DFT results

Crystal, Space group, System, Functional, Volume [Å³ per atom], measured
Cu3Au-type MgPt3, -, -, PET-MAD-S 1.6 (machine-learned potential), 15, MgPt3 (P4/mmm): volume 14.00 Å³/atom (diffraction)
P8Te3, R-3m, -, r2SCAN+D4, 21, -
V2OF5, P1, -, r2SCAN+U, 13, -
intermetallic Mg5Ni6Al, Immm, -, r2SCAN, 13, -
L12 Ir3Ti, Pm-3m, P = 2 GPa, TM, 14, Ir3Ti (Pm-3m) at ambient pressure: volume 14.36 Å³/atom (diffraction)
intermetallic Y2GaSn2, Immm, -, PBEsol, 25, -
barium lanthanum bismuth oxide BaLaBiO4, Imma, -, r2SCAN, 20, -
intermetallic YMg5Pd6, P2/m, -, r2SCAN, 17, -
Sb4Te3Se3, Cm, -, r2SCAN+rVV10, 30, -
intermetallic CoIr3Ni, Cm, -, PET-OMat-S (machine-learned potential), 13, -
indium aluminum phosphide In3Al2P5, Cm, -, r2SCAN, 23, -
cesium strontium bismuth oxide CsSrBiO3, P213, -, r2SCAN, 24, -
V14FeRu, P4/mmm, -, r2SCAN, 13, -
manganese titanium selenide MnTiSe3, C2/m, -, r2SCAN, 22, -
RbFeCl3·2H2O, Pcca, -, r2SCAN+U, 16, volume 15.50 Å³/atom (diffraction)
PtHg2, P4/mmm, -, vdW-DF-cx, 22, volume 21.33 Å³/atom (diffraction)
lanthanum iron silicide LaFeSi, P4/nmm, (100)-plane biaxial strain: +3%, optB88-vdW, 21, -
Y2SnTe4, Cm, at 1.5 GPa, HSE06, 34, -
intermetallic V2CoGa, Immm, -, r2SCAN, 13, -
Y2CrN3, Immm, -, r2SCAN, 13, -
intermetallic Ta2NbW3Mo6, Immm, -, r2SCAN, 16, -
barium iron platinum oxide BaFePtO6, P-31c, non-spin-polarized, r2SCAN, 14, -
TaNbPt3, Cmcm, -, r2SCAN, 16, -
SrMg2As2O8, R-3, -, HSE06, 12, -
mercury nitride HgN3, P21/c, -, r2SCAN+rVV10, 16, -
Li2Mo2O11Se2, Pmn21, -, MS2, 13, -
Al2SnSe, I-42d, +2% biaxial strain in the (110) plane, PBEsol, 27, -
scandium niobium oxide Sc3NbO, Pm-3m, -, optB88-vdW, 17, -
intermetallic HfCuGa2, Cmcm, -, r2SCAN, 16, -
GeRu2O7, Pnma, -, r2SCAN+rVV10, 11, -
C15H10BF2N3O2, P-1, -, r2SCAN+rVV10, 10, -
Ta3VC2As2, P3m1, -, r2SCAN, 14, -